{"formula": "AlLa2P3", "sg": "Pnma", "xc": "DFT-r2SCAN", "calculated minimum direct band gap [eV]": 0.11}
{"formula": "RbCuAl(PO4)2", "sg": "P21/c", "xc": "DFT-HSE06", "calculated minimum direct band gap [eV]": 4.22}
{"formula": "Cs2V5O13", "sg": "I4mm", "xc": "DFT-HSE06", "calculated minimum direct band gap [eV]": 2.62}
{"formula": "EuV(PO4)2", "sg": "C2/m", "xc": "DFT-HSE06", "calculated minimum direct band gap [eV]": 0.10}
{"formula": "Ba5TeS4", "sg": "C2/m", "xc": "GW (G0W0@r2SCAN)", "calculated minimum direct band gap [eV]": 3.41, "quasiparticle weight at the valence band maximum": 0.78, "renormalisation factor Z at the conduction-band minimum": 0.82, "calculated band gap including spin-orbit coupling [eV]": 3.14, "calculated lowest direct bandgap including spin-orbit interaction [eV]": 3.31}
{"formula": "CoGeS", "sg": "P2_1/c", "xc": "DFT-HSE06", "calculated minimum direct band gap [eV]": 0.77, "calculated band gap including spin-orbit coupling [eV]": 0.42}
{"formula": "C16H14N2O", "sg": "P-1", "xc": "DFT-HSE06", "calculated minimum direct band gap [eV]": 3.94, "calculated band gap including spin-orbit coupling [eV]": 3.94}
{"formula": "BeCl4Li2", "sg": "Pmn2_1", "xc": "r2SCAN0", "calculated minimum direct band gap [eV]": 8.06, "ρ [g/cm^3]": 1.88}
{"formula": "GaO3Sc", "sg": "P6_3cm", "xc": "DFT-HSE06", "calculated minimum direct band gap [eV]": 5.07, "calculated band gap including spin-orbit coupling [eV]": 4.98, "ρ [g/cm^3]": 4.98, "ΔE vs. competing phases [meV atom⁻¹]": 3}
{"formula": "Ba3Sb2O", "sg": "Pbam", "xc": "DFT-HSE06", "calculated minimum direct band gap [eV]": 1.04, "calculated band gap including spin-orbit coupling [eV]": 0.89}
{"formula": "HfO9Sr3Ti2", "sg": "P-3m1", "xc": "GW (G0W0@r2SCAN)", "calculated minimum direct band gap [eV]": 4.41, "quasiparticle weight at the valence band maximum": 0.75, "renormalisation factor Z at the conduction-band minimum": 0.76, "calculated band gap including spin-orbit coupling [eV]": 4.19, "calculated lowest direct bandgap including spin-orbit interaction [eV]": 4.39}
{"formula": "CaH2O2-II", "xc": "DFT-HSE06", "calculated minimum direct band gap [eV]": 6.30, "calculated band gap including spin-orbit coupling [eV]": 6.30}
{"formula": "GeNiO4Zn", "sg": "Cmcm", "xc": "DFT-HSE06", "calculated minimum direct band gap [eV]": 3.71}
{"formula": "Pt3Rb2S6U", "sg": "Fmmm", "xc": "DFT-HSE06", "calculated minimum direct band gap [eV]": 2.20}
{"formula": "Rb5PaO5", "sg": "C2/c", "xc": "DFT-r2SCAN", "calculated minimum direct band gap [eV]": 2.17, "calculated band gap including spin-orbit coupling [eV]": 1.92}
{"formula": "Rb3Cd2CrCl9", "sg": "C2/m", "xc": "DFT-HSE06", "calculated minimum direct band gap [eV]": 2.23}
{"formula": "C16H20CuN14", "sg": "P-1", "xc": "r2SCAN+rVV10", "calculated minimum direct band gap [eV]": 2.01}
{"formula": "CrKNa2O4", "sg": "I222", "xc": "DFT-HSE06", "calculated minimum direct band gap [eV]": 2.51}
{"formula": "B4Mg", "sg": "Pnma", "xc": "HSE06+D3", "calculated minimum direct band gap [eV]": 1.21, "ρ [g/cm^3]": 2.62, "ΔE vs. competing phases [meV atom⁻¹]": 1, "experiment": "density = 2.495 g/cm³ (pycnometry)"}
{"formula": "pyrite-type MnSe2", "sg": "Pa-3", "case": "on the r2SCAN structure", "xc": "r2SCANh", "calculated minimum direct band gap [eV]": 1.73}
{"formula": "C13H14N6O2", "sg": "P-1", "xc": "r2SCAN+rVV10", "calculated minimum direct band gap [eV]": 3.24}
{"formula": "CN2Zn", "sg": "I-42d", "xc": "DFT-HSE06", "calculated minimum direct band gap [eV]": 5.30, "calculated band gap including spin-orbit coupling [eV]": 4.90, "experiment": "band gap = 4.32 eV (indirect gap)"}
{"formula": "CrRbS3V", "sg": "P2_1/m", "xc": "DFT-r2SCAN", "calculated minimum direct band gap [eV]": 0.28}
{"formula": "BiCrO6Po", "sg": "P-31c", "xc": "DFT-HSE06", "calculated minimum direct band gap [eV]": 1.48, "calculated band gap including spin-orbit coupling [eV]": 1.44}